[r²SCAN+rVV10] Mn1 Ni1 S2 in Pmc21: maximum atomic magnetic moment μ_max = 4.00 μB, J_s = 0.47 T, energy of the lowest non-ferromagnetic order relative to the ferromagnetic state = 40 meV per magnetic atom
[DFT (r2SCAN)] Lu2Os3Al in P63/mmc: maximum atomic magnetic moment μ_max = 0.40 μB, J_s = 0.12 T, spin polarization ratio at the Fermi energy (absolute value) = 41 %, energy of the lowest non-ferromagnetic order relative to the ferromagnetic state = 1 meV per magnetic atom
[r²SCAN+rVV10] hexagonal FeInO3 in P63/mmc: maximum atomic magnetic moment μ_max = 3.67 μB, J_s = 0.00 T, energy of the lowest non-ferromagnetic order relative to the ferromagnetic state = -279 meV per magnetic atom
[DFT (r2SCAN)] Li2CrH7 in Imm2: maximum atomic magnetic moment μ_max = 0.74 μB, J_s = 0.00 T, energy of the lowest non-ferromagnetic order relative to the ferromagnetic state = -18 meV per magnetic atom
[DFT (r2SCAN)] Bi2 Mn2 Rb1 in I4/mmm: maximum atomic magnetic moment μ_max = 4.24 μB, J_s = 0.00 T, spin polarization ratio at the Fermi energy (absolute value) = 0.0 %, energy of the lowest non-ferromagnetic order relative to the ferromagnetic state = -52 meV per magnetic atom
[DFT (r2SCAN)] RbCrF3 in Pm-3m: maximum atomic magnetic moment μ_max = 3.28 μB, J_s = 0.64 T, spin polarization ratio at the Fermi energy (absolute value) = 100 %, energy of the lowest non-ferromagnetic order relative to the ferromagnetic state = 70 meV per magnetic atom
[r²SCAN+U] Cs1 F3 V1 in R-3m: maximum atomic magnetic moment μ_max = 2.26 μB, J_s = 0.00 T, energy of the lowest non-ferromagnetic order relative to the ferromagnetic state = -76 meV per magnetic atom
[DFT (r2SCAN)] CrSe in P42/mmc: maximum atomic magnetic moment μ_max = 3.54 μB, J_s = 0.98 T, energy of the lowest non-ferromagnetic order relative to the ferromagnetic state = 5 meV per magnetic atom; vs measured: CrSe (P63/mmc): ordered moment 2.9 μB (powder, for Cr, in the basal plane, neutron diffraction)
[DFT (r2SCAN)] C1 Co2 Si1 Zr1 in Cmcm: maximum atomic magnetic moment μ_max = 0.67 μB, J_s = 0.00 T, spin polarization ratio at the Fermi energy (absolute value) = 0.0 %, energy of the lowest non-ferromagnetic order relative to the ferromagnetic state = -24.3 meV per magnetic atom
[r²SCAN+U] Cs1 F6 V2 in Imma: maximum atomic magnetic moment μ_max = 2.02 μB, J_s = 0.40 T, spin polarization ratio at the Fermi energy (absolute value) = 100 %, energy of the lowest non-ferromagnetic order relative to the ferromagnetic state = 15 meV per magnetic atom
[r²SCAN+rVV10] Lu1 Mn1 Rb1 Se3 in Cmcm: maximum atomic magnetic moment μ_max = 4.10 μB, J_s = 0.00 T, energy of the lowest non-ferromagnetic order relative to the ferromagnetic state = -83 meV per magnetic atom
[r²SCAN+U] Ac2 Fe1 Ni1 O6 in R-3: maximum atomic magnetic moment μ_max = 3.73 μB, J_s = 0.57 T, spin polarization ratio at the Fermi energy (absolute value) = 100 %, energy of the lowest non-ferromagnetic order relative to the ferromagnetic state = 33 meV per magnetic atom
[r²SCAN+U] Hg1 Mn1 O3 in R-3c: maximum atomic magnetic moment μ_max = 2.81 μB, J_s = 0.65 T, energy of the lowest non-ferromagnetic order relative to the ferromagnetic state = 8 meV per magnetic atom
[DFT (r2SCAN)] BaCoO3 in P63/mmc: maximum atomic magnetic moment μ_max = 0.66 μB, J_s = 0.19 T, spin polarization ratio at the Fermi energy (absolute value) = 100 %, energy of the lowest non-ferromagnetic order relative to the ferromagnetic state = 18 meV per magnetic atom; vs measured: BaCoO3 (hexagonal, chains of face-sharing CoO6 octahedra, P63/mmc): ordered moment 0.53 μB (for Co, neutron powder diffraction)
[r²SCAN+U] Ba2 Mn1 O6 Tc1 in Fm-3m: maximum atomic magnetic moment μ_max = 4.17 μB, J_s = 0.34 T, spin polarization ratio at the Fermi energy (absolute value) = 98 %, energy of the lowest non-ferromagnetic order relative to the ferromagnetic state = 53.3 meV per magnetic atom
[r²SCAN+U] LiCr2F6 in Pc: maximum atomic magnetic moment μ_max = 3.11 μB, J_s = 0.80 T, energy of the lowest non-ferromagnetic order relative to the ferromagnetic state = 3 meV per magnetic atom
[DFT (r2SCAN)] As1 Li1 Ni1 O4 in Imma: maximum atomic magnetic moment μ_max = 1.65 μB, J_s = 0.00 T, energy of the lowest non-ferromagnetic order relative to the ferromagnetic state = -17 meV per magnetic atom
[r²SCAN+U] Hg1 Mn1 O6 Te1 in P312: maximum atomic magnetic moment μ_max = 2.63 μB, J_s = 0.32 T, energy of the lowest non-ferromagnetic order relative to the ferromagnetic state = 1 meV per magnetic atom
[DFT (r2SCAN)] CaLaTi2O6 in R32: maximum atomic magnetic moment μ_max = 0.20 μB, J_s = 0.06 T, spin polarization ratio at the Fermi energy (absolute value) = 15 %, energy of the lowest non-ferromagnetic order relative to the ferromagnetic state = 5 meV per magnetic atom
[r²SCAN+rVV10] Gd1 Nb1 O4 in C2/c: maximum atomic magnetic moment μ_max = 6.88 μB, J_s = 0.00 T, energy of the lowest non-ferromagnetic order relative to the ferromagnetic state = -1 meV per magnetic atom
[DFT (PBE)] picotpaulite (TlFe2S3): maximum atomic magnetic moment μ_max = 2.21 μB, J_s = 0.00 T, energy of the lowest non-ferromagnetic order relative to the ferromagnetic state = -169 meV per magnetic atom
[DFT (r2SCAN)] Mn1 O6 Re1 Sr2 in I4/mmm: maximum atomic magnetic moment μ_max = 3.17 μB, J_s = 0.21 T, spin polarization ratio at the Fermi energy (absolute value) = 77 %, energy of the lowest non-ferromagnetic order relative to the ferromagnetic state = 54 meV per magnetic atom; vs measured: Mn1 O6 Re1 Sr2 (double perovskite, P21/c): saturation moment per atom 0.28 μB (4.2 K, at 5 T)
[PBE+U] Ca4 Fe1 O5 in C2/m: maximum atomic magnetic moment μ_max = 3.44 μB, J_s = 0.00 T, energy of the lowest non-ferromagnetic order relative to the ferromagnetic state = -16 meV per magnetic atom
[DFT (r2SCAN)] Sn2 Ti3 V1 in P-6m2: maximum atomic magnetic moment μ_max = 2.29 μB, J_s = 0.00 T, spin polarization ratio at the Fermi energy (absolute value) = 0.0 %